Computed values

NiHf2 in I4/mcm by r2SCAN meta-GGA -> vibrational entropy (50 K) 16.2 J/(mol K), vibrational entropy (100 K) 47.1 J/(mol K), vibrational entropy (200 K) 91.8 J/(mol K), vibrational entropy (298 K) 120.0 J/(mol K), vibrational entropy (600 K) 171.3 J/(mol K), vibrational entropy (1000 K) 209.4 J/(mol K)
Co3S4 in Fd-3m by r2SCAN meta-GGA -> vibrational entropy (50 K) 5.6 J/(mol K), vibrational entropy (100 K) 30.1 J/(mol K), vibrational entropy (200 K) 95.9 J/(mol K), vibrational entropy (298 K) 151.2 J/(mol K), vibrational entropy (600 K) 263.2 J/(mol K), vibrational entropy (1000 K) 350.7 J/(mol K) [experiment: standard entropy = 184.6 J/(mol K) (298 K)]
CuNa2As in Cmcm by r2SCAN meta-GGA -> vibrational entropy (50 K) 16.4 J/(mol K), vibrational entropy (100 K) 53.2 J/(mol K), vibrational entropy (200 K) 110.0 J/(mol K), vibrational entropy (298 K) 147.2 J/(mol K), vibrational entropy (600 K) 215.2 J/(mol K), vibrational entropy (1000 K) 266.0 J/(mol K)
marcasite-type RuTe2 in Pnnm by r2SCAN meta-GGA -> vibrational entropy (50 K) 7.5 J/(mol K), vibrational entropy (100 K) 30.6 J/(mol K), vibrational entropy (200 K) 71.1 J/(mol K), vibrational entropy (298 K) 98.4 J/(mol K), vibrational entropy (600 K) 149.4 J/(mol K), vibrational entropy (1000 K) 187.2 J/(mol K) [experiment: RuTe2 (Pa-3): standard entropy = 94.95 J/(mol K) (powder, 298.15 K, adiabatic calorimetry)]
Ni2SrP2 in I4/mmm by r2SCAN meta-GGA -> vibrational entropy (50 K) 14.5 J/(mol K), vibrational entropy (100 K) 49.5 J/(mol K), vibrational entropy (200 K) 110.0 J/(mol K), vibrational entropy (298 K) 153.5 J/(mol K), vibrational entropy (600 K) 236.5 J/(mol K), vibrational entropy (1000 K) 299.5 J/(mol K)
Al2Ga4O9 in P-3c1 by r2SCAN meta-GGA -> vibrational entropy (50 K) 6 J/(mol K), vibrational entropy (100 K) 33 J/(mol K), vibrational entropy (200 K) 123 J/(mol K), vibrational entropy (298 K) 214 J/(mol K), vibrational entropy (600 K) 429 J/(mol K), vibrational entropy (1000 K) 609 J/(mol K)
ReKO4 in I41/a by r2SCAN meta-GGA -> vibrational entropy (50 K) 24.0 J/(mol K), vibrational entropy (100 K) 61.2 J/(mol K), vibrational entropy (200 K) 119.4 J/(mol K), vibrational entropy (298 K) 161.4 J/(mol K), vibrational entropy (600 K) 249.0 J/(mol K), vibrational entropy (1000 K) 321.0 J/(mol K) [experiment: standard entropy = 168 J/(mol K)]
CoZr2 in I4/mcm by r2SCAN meta-GGA -> vibrational entropy (50 K) 9.9 J/(mol K), vibrational entropy (100 K) 36.6 J/(mol K), vibrational entropy (200 K) 79.2 J/(mol K), vibrational entropy (298 K) 107.1 J/(mol K), vibrational entropy (600 K) 158.1 J/(mol K), vibrational entropy (1000 K) 196.2 J/(mol K)
TaLa6O12 in R-3 by r2SCAN meta-GGA -> vibrational entropy (50 K) 42 J/(mol K), vibrational entropy (100 K) 142 J/(mol K), vibrational entropy (200 K) 338 J/(mol K), vibrational entropy (298 K) 490 J/(mol K), vibrational entropy (600 K) 794 J/(mol K), vibrational entropy (1000 K) 1030 J/(mol K)
FeSi-type GaPd by r2SCAN meta-GGA -> vibrational entropy (50 K) 7.4 J/(mol K), vibrational entropy (100 K) 25.8 J/(mol K), vibrational entropy (200 K) 54.4 J/(mol K), vibrational entropy (298 K) 73.0 J/(mol K), vibrational entropy (600 K) 107.0 J/(mol K), vibrational entropy (1000 K) 132.4 J/(mol K)
SnAl2O4F2 in Pnma by r2SCAN meta-GGA -> vibrational entropy (50 K) 5.4 J/(mol K), vibrational entropy (100 K) 27.9 J/(mol K), vibrational entropy (200 K) 85.5 J/(mol K), vibrational entropy (298 K) 141.3 J/(mol K), vibrational entropy (600 K) 270.0 J/(mol K), vibrational entropy (1000 K) 378.0 J/(mol K)
MoCuO4 in P-1 by r2SCAN meta-GGA -> vibrational entropy (50 K) 8.4 J/(mol K), vibrational entropy (100 K) 30.0 J/(mol K), vibrational entropy (200 K) 76.8 J/(mol K), vibrational entropy (298 K) 116.4 J/(mol K), vibrational entropy (600 K) 204.6 J/(mol K), vibrational entropy (1000 K) 276.6 J/(mol K) [experiment: standard entropy = 31.5 cal/(mol K) (298 K)]
Y6TeO12 in R-3 by r2SCAN meta-GGA -> vibrational entropy (50 K) 17 J/(mol K), vibrational entropy (100 K) 80 J/(mol K), vibrational entropy (200 K) 230 J/(mol K), vibrational entropy (298 K) 363 J/(mol K), vibrational entropy (600 K) 652 J/(mol K), vibrational entropy (1000 K) 884 J/(mol K)
HgAsO3 in P-31m by r2SCAN meta-GGA -> vibrational entropy (50 K) 21.0 J/(mol K), vibrational entropy (100 K) 43.0 J/(mol K), vibrational entropy (200 K) 81.5 J/(mol K), vibrational entropy (298 K) 114.0 J/(mol K), vibrational entropy (600 K) 187.0 J/(mol K), vibrational entropy (1000 K) 247.0 J/(mol K)
wurtz-stannite HgCu2SiSe4 by r2SCAN meta-GGA -> vibrational entropy (50 K) 53.6 J/(mol K), vibrational entropy (100 K) 126.4 J/(mol K), vibrational entropy (200 K) 235.2 J/(mol K), vibrational entropy (298 K) 307.2 J/(mol K), vibrational entropy (600 K) 442.4 J/(mol K), vibrational entropy (1000 K) 543.2 J/(mol K)
MnCsP in P4/nmm by r2SCAN+rVV10 -> vibrational entropy (50 K) 16.5 J/(mol K), vibrational entropy (100 K) 42.9 J/(mol K), vibrational entropy (200 K) 83.1 J/(mol K), vibrational entropy (298 K) 110.4 J/(mol K), vibrational entropy (600 K) 161.1 J/(mol K), vibrational entropy (1000 K) 198.9 J/(mol K)
BiMgBa2As in Cmc21 by r2SCAN+rVV10 -> vibrational entropy (50 K) 40.0 J/(mol K), vibrational entropy (100 K) 97.0 J/(mol K), vibrational entropy (200 K) 173.0 J/(mol K), vibrational entropy (298 K) 220.5 J/(mol K), vibrational entropy (600 K) 306.5 J/(mol K), vibrational entropy (1000 K) 369.5 J/(mol K)
Cd2PCl2 in P21/c by r2SCAN meta-GGA -> vibrational entropy (50 K) 36.5 J/(mol K), vibrational entropy (100 K) 83.5 J/(mol K), vibrational entropy (200 K) 151.0 J/(mol K), vibrational entropy (298 K) 196.5 J/(mol K), vibrational entropy (600 K) 280.5 J/(mol K), vibrational entropy (1000 K) 343.5 J/(mol K)
dolomite (CaMgC2O6) by r2SCAN meta-GGA -> vibrational entropy (50 K) 7 J/(mol K), vibrational entropy (100 K) 34 J/(mol K), vibrational entropy (200 K) 99 J/(mol K), vibrational entropy (298 K) 154 J/(mol K), vibrational entropy (600 K) 280 J/(mol K), vibrational entropy (1000 K) 391 J/(mol K) [experiment: standard entropy = 155.18 J/(mol K) (dolomite, 298 K)]
Pb(N3)Cl in P21/m by r2SCAN meta-GGA -> vibrational entropy (50 K) 26.0 J/(mol K), vibrational entropy (100 K) 61.5 J/(mol K), vibrational entropy (200 K) 115.0 J/(mol K), vibrational entropy (298 K) 152.0 J/(mol K), vibrational entropy (600 K) 223.5 J/(mol K), vibrational entropy (1000 K) 281.5 J/(mol K)
KBe2BO3F2 in R32 by r2SCAN meta-GGA -> vibrational entropy (50 K) 14.4 J/(mol K), vibrational entropy (100 K) 45.0 J/(mol K), vibrational entropy (200 K) 102.6 J/(mol K), vibrational entropy (298 K) 151.2 J/(mol K), vibrational entropy (600 K) 267.3 J/(mol K), vibrational entropy (1000 K) 369.9 J/(mol K)
MnBi4S7 in C2/m by r2SCAN meta-GGA -> vibrational entropy (50 K) 86 J/(mol K), vibrational entropy (100 K) 197 J/(mol K), vibrational entropy (200 K) 361 J/(mol K), vibrational entropy (298 K) 470 J/(mol K), vibrational entropy (600 K) 674 J/(mol K), vibrational entropy (1000 K) 826 J/(mol K)
GaKCl4 in Pnna by r2SCAN+rVV10 -> vibrational entropy (50 K) 40.8 J/(mol K), vibrational entropy (100 K) 97.2 J/(mol K), vibrational entropy (200 K) 177.6 J/(mol K), vibrational entropy (298 K) 231.6 J/(mol K), vibrational entropy (600 K) 332.4 J/(mol K), vibrational entropy (1000 K) 408.0 J/(mol K)
NASICON-type Hf2Na4Ge3O12 by r2SCAN meta-GGA -> vibrational entropy (50 K) 48 J/(mol K), vibrational entropy (100 K) 153 J/(mol K), vibrational entropy (200 K) 346 J/(mol K), vibrational entropy (298 K) 496 J/(mol K), vibrational entropy (600 K) 813 J/(mol K), vibrational entropy (1000 K) 1067 J/(mol K)
KSnSO4F in P-1 by r2SCAN meta-GGA -> vibrational entropy (50 K) 30.4 J/(mol K), vibrational entropy (100 K) 77.6 J/(mol K), vibrational entropy (200 K) 152.8 J/(mol K), vibrational entropy (298 K) 207.2 J/(mol K), vibrational entropy (600 K) 322.4 J/(mol K), vibrational entropy (1000 K) 416.8 J/(mol K)
TlFr2F3 in Cmcm by r2SCAN meta-GGA -> vibrational entropy (50 K) 72.6 J/(mol K), vibrational entropy (100 K) 145.8 J/(mol K), vibrational entropy (200 K) 238.2 J/(mol K), vibrational entropy (298 K) 295.2 J/(mol K), vibrational entropy (600 K) 398.4 J/(mol K), vibrational entropy (1000 K) 474.6 J/(mol K)
Cr4AlCuSe8 in F-43m by r2SCAN meta-GGA -> vibrational entropy (50 K) 35 J/(mol K), vibrational entropy (100 K) 133 J/(mol K), vibrational entropy (200 K) 308 J/(mol K), vibrational entropy (298 K) 433 J/(mol K), vibrational entropy (600 K) 666 J/(mol K), vibrational entropy (1000 K) 843 J/(mol K)
NbSbO5 in C2/c by r2SCAN meta-GGA -> vibrational entropy (50 K) 7.0 J/(mol K), vibrational entropy (100 K) 28.7 J/(mol K), vibrational entropy (200 K) 79.8 J/(mol K), vibrational entropy (298 K) 125.3 J/(mol K), vibrational entropy (600 K) 226.8 J/(mol K), vibrational entropy (1000 K) 310.8 J/(mol K)
Sr2(O2)F2 in C2/m by r2SCAN meta-GGA -> vibrational entropy (50 K) 10.2 J/(mol K), vibrational entropy (100 K) 42.0 J/(mol K), vibrational entropy (200 K) 108.0 J/(mol K), vibrational entropy (298 K) 157.2 J/(mol K), vibrational entropy (600 K) 253.8 J/(mol K), vibrational entropy (1000 K) 328.2 J/(mol K)
RbGaS2 in C2/c by r2SCAN+rVV10 -> vibrational entropy (50 K) 20.4 J/(mol K), vibrational entropy (100 K) 53.2 J/(mol K), vibrational entropy (200 K) 103.6 J/(mol K), vibrational entropy (298 K) 138.4 J/(mol K), vibrational entropy (600 K) 205.2 J/(mol K), vibrational entropy (1000 K) 255.2 J/(mol K)
RhAuF6 in R-3 by r2SCAN meta-GGA -> vibrational entropy (50 K) 19.2 J/(mol K), vibrational entropy (100 K) 60.0 J/(mol K), vibrational entropy (200 K) 139.2 J/(mol K), vibrational entropy (298 K) 200.8 J/(mol K), vibrational entropy (600 K) 328.0 J/(mol K), vibrational entropy (1000 K) 427.2 J/(mol K)
NiMgSiO4 in Pnma by r2SCAN+U -> vibrational entropy (50 K) 2.8 J/(mol K), vibrational entropy (100 K) 16.8 J/(mol K), vibrational entropy (200 K) 59.5 J/(mol K), vibrational entropy (298 K) 100.8 J/(mol K), vibrational entropy (600 K) 198.1 J/(mol K), vibrational entropy (1000 K) 281.4 J/(mol K)